crystal	symmetry	functional	superconducting gap Δ [meV]	relative spread of the superconducting gap [%]	London length λL [nm]	coherence length ξ [nm]	phonon-enhanced Sommerfeld coefficient [mJ/(K² mol of formula units)]	spin-summed Fermi-level DOS [per eV per atom]	experimental value
Hf	P63/mmc	r2SCAN	0.71	49	60	64	4.8	1.12	Hf (α, A3, P63/mmc): Sommerfeld coefficient = 2.21 mJ/(mol K²)
rock salt columbium carbide	-	r2SCAN	2.7	28	36	33	3.3	0.35	Sommerfeld coefficient = 3 mJ/(mol K²) (from the normal state's heat capacity, on a pressed powder)